{"formula": "orthorhombic FeGe", "sg": "Pnma", "xc": "r²SCAN with spin–orbit coupling", "magnetocrystalline anisotropy constant [MJ/m³]": 0.81, "MCA energy [meV per magnetic atom]": 0.14, "anisotropy field B_a [T]": 2.4, "magnetic hardness parameter κ": 1.19, "upper bound on (BH)_max [kJ/m³]": 144, "total spin magnetisation (μ₀M_spin) [T]": 0.85, "lab value": "FeGe (cubic B20, P213): saturation moment per atom 0.5 μB"}
{"formula": "Y3Ni6Sn5", "sg": "Immm", "xc": "DFT-r2SCAN", "(ρλ)_max (worst transport axis) [×10⁻¹⁶ Ω m²]": 19.4}